{"compound": "tetragonal Ta₂Ru₄ZnSn", "space_group": "P4/mmm, tetragonal", "system": "element: Sn", "method": "r²SCAN, harmonic", "r2SCAN first phonon gap ω_top/ω_bottom (no gap = 1)": 1, "zero-point vibrational energy (ZPVE) from the r2SCAN meta-GGA [meV atom⁻¹]": 32.5, "phonon entropy at 298 K calculated with r2SCAN [J/(mol K)]": 248.8, "average vibrational frequency of Sn (r2SCAN) [cm⁻¹]": 178, "Sn-sublattice mean force constant at the r2SCAN level [N/m]": 241, "1D u_rms(Sn) at 0 K (r2SCAN) [Å]": 0.03}
{"compound": "orthorhombic CaAuAl", "space_group": "Pnma, orthorhombic", "method": "DFT (r2SCAN)", "C_V at 50 K [J/(mol K)]": 24.9, "C_V at 100 K [J/(mol K)]": 48.9, "C_V at 200 K [J/(mol K)]": 66.0, "C_V at 298 K [J/(mol K)]": 70.8, "C_V at 600 K [J/(mol K)]": 73.8, "C_V at 1000 K [J/(mol K)]": 74.4}
{"compound": "BaVO3", "space_group": "Cmmm", "method": "PBEsol+DMFT", "electronic specific-heat coefficient γ [mJ/(mol K²)]": 8.710}
{"compound": "orthorhombic Co₆AgRu₂Al₆", "space_group": "Fmmm, orthorhombic", "method": "PBEsol+DMFT", "electronic specific-heat coefficient γ [mJ/(mol K²)]": 134.82}
{"compound": "tetragonal CuAg₄In", "space_group": "P4/mmm, tetragonal", "method": "DFT (r2SCAN)", "energy above hull (E_hull) [meV atom⁻¹]": 82, "cohesive energy per atom [eV atom⁻¹]": 2.92, "density of states at the Fermi level [per eV per atom]": 0.29, "bare linear specific-heat coefficient γ_b [mJ/(mol K²)]": 4.08, "density [g/cm^3]": 9.80}
{"compound": "rhombohedral RhTeS₂", "space_group": "R3̄m, rhombohedral", "method": "DFT (r2SCAN)", "energy above hull (E_hull) [meV atom⁻¹]": 92, "cohesive energy per atom [eV atom⁻¹]": 3.74, "density of states at the Fermi level [per eV per atom]": 0.29, "bare linear specific-heat coefficient γ_b [mJ/(mol K²)]": 2.72, "density [g/cm^3]": 5.77, "formation energy per atom including spin-orbit coupling [eV atom⁻¹]": -0.343}
{"compound": "monoclinic Li₁₂Mg₃Hf₂Zr₇N₁₈", "space_group": "C2/m, monoclinic", "method": "r²SCAN, harmonic, at constant volume", "isochoric heat capacity at 298 K from r2SCAN harmonic lattice dynamics [J/(mol K)]": 756}
{"compound": "Co4Ga3Ge", "space_group": "R3", "method": "PBEsol+DMFT", "electronic specific-heat coefficient γ [mJ/(mol K²)]": 30.064}
{"compound": "monoclinic CrPd₆Cu₂", "space_group": "C2/m, monoclinic", "method": "DFT (r2SCAN)", "energy above hull (E_hull) [meV atom⁻¹]": 24, "cohesive energy per atom [eV atom⁻¹]": 4.09, "density of states at the Fermi level [per eV per atom]": 0.89, "bare linear specific-heat coefficient γ_b [mJ/(mol K²)]": 18.99, "density [g/cm^3]": 10.68}
{"compound": "CoAu2Ni2", "space_group": "I4mm", "system": "on the lattice of CoPd2Ni2", "method": "PBEsol+DMFT", "electronic specific-heat coefficient γ [mJ/(mol K²)]": 81.40}
{"compound": "PdTe2", "space_group": "P-3m1", "method": "PBEsol+DMFT", "electronic specific-heat coefficient γ [mJ/(mol K²)]": 3.447, "lab value": "Sommerfeld coefficient 6 mJ/(mol K²) (from 0.4 to 3 K, from the normal state's heat capacity, on a single crystal)"}
{"compound": "Zn5In", "space_group": "Cmmm", "method": "DFT (r2SCAN)", "energy above hull (E_hull) [meV atom⁻¹]": 94, "cohesive energy per atom [eV atom⁻¹]": 1.54, "density of states at the Fermi level [per eV per atom]": 0.30, "bare linear specific-heat coefficient γ_b [mJ/(mol K²)]": 4.32, "density [g/cm^3]": 7.52}
{"compound": "orthorhombic WTi₂Si₆", "space_group": "C222, orthorhombic", "method": "DFT (r2SCAN)", "lowest zone-center optical phonon frequency (negative if imaginary) [cm⁻¹]": 126.2, "coefficient of linear expansion at 300 K averaged over the three principal axes [ppm/K]": 7.697, "Grüneisen parameter at 300 K": 1.571, "Cp (300 K) [J/(mol K)]": 194.58, "entropy at 298.15 K [J/(mol K)]": 184.59}
{"compound": "antiperovskite Sr₃GeO", "space_group": "Pnma, orthorhombic", "method": "r²SCAN+rVV10", "C_V at 50 K [J/(mol K)]": 47.0, "C_V at 100 K [J/(mol K)]": 85.0, "C_V at 200 K [J/(mol K)]": 110.5, "C_V at 298 K [J/(mol K)]": 117.5, "C_V at 600 K [J/(mol K)]": 123.0, "C_V at 1000 K [J/(mol K)]": 124.0}
{"compound": "orthorhombic Y₂Ni₂Ga", "space_group": "Immm, orthorhombic", "method": "DFT (r2SCAN)", "energy above hull (E_hull) [meV atom⁻¹]": 0.0, "cohesive energy per atom [eV atom⁻¹]": 4.63, "density of states at the Fermi level [per eV per atom]": 0.57, "bare linear specific-heat coefficient γ_b [mJ/(mol K²)]": 6.75, "density [g/cm^3]": 6.60}
{"compound": "cubic Li₆PdH₈", "space_group": "Fm3̄m, cubic", "method": "DFT (r2SCAN)", "energy above hull (E_hull) [meV atom⁻¹]": 61, "cohesive energy per atom [eV atom⁻¹]": 2.51, "density of states at the Fermi level [per eV per atom]": 0.10, "bare linear specific-heat coefficient γ_b [mJ/(mol K²)]": 3.5, "density [g/cm^3]": 2.00}
{"compound": "MgAuZnGa", "space_group": "R3m", "method": "DFT (r2SCAN)", "energy above hull (E_hull) [meV atom⁻¹]": 65, "cohesive energy per atom [eV atom⁻¹]": 2.63, "density of states at the Fermi level [per eV per atom]": 0.26, "bare linear specific-heat coefficient γ_b [mJ/(mol K²)]": 2.48, "density [g/cm^3]": 8.16, "formation energy per atom including spin-orbit coupling [eV atom⁻¹]": -0.288}
{"compound": "tetragonal CeAc₄N₅", "space_group": "I4, tetragonal", "method": "DFT (r2SCAN)", "energy above hull (E_hull) [meV atom⁻¹]": 10, "cohesive energy per atom [eV atom⁻¹]": 5.56, "density of states at the Fermi level [per eV per atom]": 0.38, "bare linear specific-heat coefficient γ_b [mJ/(mol K²)]": 8.9, "density [g/cm^3]": 9.10, "formation energy per atom including spin-orbit coupling [eV atom⁻¹]": -1.364}
{"compound": "tetragonal FeCoSn₄", "space_group": "I422, tetragonal", "system": "(100) surface plane, 12.6 Å film", "method": "PBEsol+DMFT", "electronic specific-heat coefficient γ [mJ/(mol K²)]": 37.098}
{"compound": "A15 Nb₃Al", "space_group": "Pm3̄n, cubic", "method": "DFT (r2SCAN)", "energy above hull (E_hull) [meV atom⁻¹]": 37, "cohesive energy per atom [eV atom⁻¹]": 5.95, "density of states at the Fermi level [per eV per atom]": 1.65, "bare linear specific-heat coefficient γ_b [mJ/(mol K²)]": 15.52, "density [g/cm^3]": 7.29, "lab value": "Sommerfeld coefficient 43.2 mJ/(mol K²) (A15), density 7.3 g/cm³ (A15)"}
{"compound": "triclinic Li₆Mg₃CrGe₂O₁₂", "space_group": "P1, triclinic", "method": "a learned potential, harmonic, at constant volume, without any electrons' part, on a structure that the potential relaxed and DFT didn't", "harmonic heat capacity at 298 K by a learned potential [J/(mol K)]": 422}
{"compound": "trigonal CoRh₅", "space_group": "P3̄m1, trigonal", "method": "DFT (r2SCAN)", "energy above hull (E_hull) [meV atom⁻¹]": 34, "cohesive energy per atom [eV atom⁻¹]": 5.30, "density of states at the Fermi level [per eV per atom]": 1.15, "bare linear specific-heat coefficient γ_b [mJ/(mol K²)]": 16.26, "density [g/cm^3]": 11.87}
{"compound": "cubic HfPdCuIn", "space_group": "F4̄3m, cubic", "method": "DFT (r2SCAN)", "energy above hull (E_hull) [meV atom⁻¹]": 0.0, "cohesive energy per atom [eV atom⁻¹]": 4.67, "density of states at the Fermi level [per eV per atom]": 0.36, "bare linear specific-heat coefficient γ_b [mJ/(mol K²)]": 3.40, "density [g/cm^3]": 11.43, "formation energy per atom including spin-orbit coupling [eV atom⁻¹]": -0.481}
{"compound": "VO", "space_group": "P4/nmm", "method": "PBEsol+DMFT", "electronic specific-heat coefficient γ [mJ/(mol K²)]": 5.540}
{"compound": "tetragonal MgCuZn₂Se₄", "space_group": "I4̄2m, tetragonal", "system": "-2% uniaxial strain along [100]", "method": "PBEsol+DMFT", "electronic specific-heat coefficient γ [mJ/(mol K²)]": 10.384}
{"compound": "rhombohedral TiTe₂", "space_group": "R3̄m, rhombohedral", "method": "r²SCAN+rVV10", "energy above hull (E_hull) [meV atom⁻¹]": 12, "cohesive energy per atom [eV atom⁻¹]": 4.13, "density of states at the Fermi level [per eV per atom]": 0.41, "bare linear specific-heat coefficient γ_b [mJ/(mol K²)]": 2.85, "density [g/cm^3]": 5.94, "formation energy per atom including spin-orbit coupling [eV atom⁻¹]": -0.816, "lab value": "TiTe2 (P-3m1): cohesive energy 3.84 eV per atom (heats of formation), formation enthalpy -50.9 kcal/mol; TiTe2 (hexagonal, P-3m1): density 6.34 g/cm³"}
{"compound": "SrZn5Ga7", "space_group": "Imm2", "method": "DFT (r2SCAN)", "energy above hull (E_hull) [meV atom⁻¹]": 119, "cohesive energy per atom [eV atom⁻¹]": 2.32, "density of states at the Fermi level [per eV per atom]": 0.30, "bare linear specific-heat coefficient γ_b [mJ/(mol K²)]": 9.1, "density [g/cm^3]": 6.56}
{"compound": "orthorhombic perovskite LaInO₃", "system": "element: O", "method": "PBEsol, harmonic, at constant volume", "constant-volume heat capacity at 298 K (PBEsol, harmonic approximation) [J/(mol K)]": 105.0}
{"compound": "monoclinic Fe₂Ir₄Pt₃", "space_group": "C2/m, monoclinic", "system": "on the lattice of Fe2Ir4Ni3", "method": "PBEsol+DMFT", "electronic specific-heat coefficient γ [mJ/(mol K²)]": 46.530}
{"compound": "glassy Y₂O₃-doped SiO₂ (5.8 mol% Y₂O₃)", "method": "r²SCAN+rVV10", "remark": "a learned potential made the glass; the cells have voids", "vibrational entropy at 300 K [k_B per atom]": 1.80, "energy of zero-point motion [meV atom⁻¹]": 101}
{"compound": "NiNb4Se8", "space_group": "P63/mmc", "method": "DFT (r2SCAN)", "energy above hull (E_hull) [meV atom⁻¹]": 0.0, "cohesive energy per atom [eV atom⁻¹]": 4.85, "density of states at the Fermi level [per eV per atom]": 0.32, "bare linear specific-heat coefficient γ_b [mJ/(mol K²)]": 9.9, "density [g/cm^3]": 6.65}
{"compound": "B2 ScZn", "method": "DFT (r2SCAN)", "vibrational contribution to the entropy at 50 K [J/(mol K)]": 7.2, "vibrational contribution to the entropy at 100 K [J/(mol K)]": 24.2, "vibrational contribution to the entropy at 200 K [J/(mol K)]": 51.8, "vibrational contribution to the entropy at 298 K [J/(mol K)]": 70.2, "vibrational contribution to the entropy at 600 K [J/(mol K)]": 104.0, "vibrational contribution to the entropy at 1000 K [J/(mol K)]": 129.4}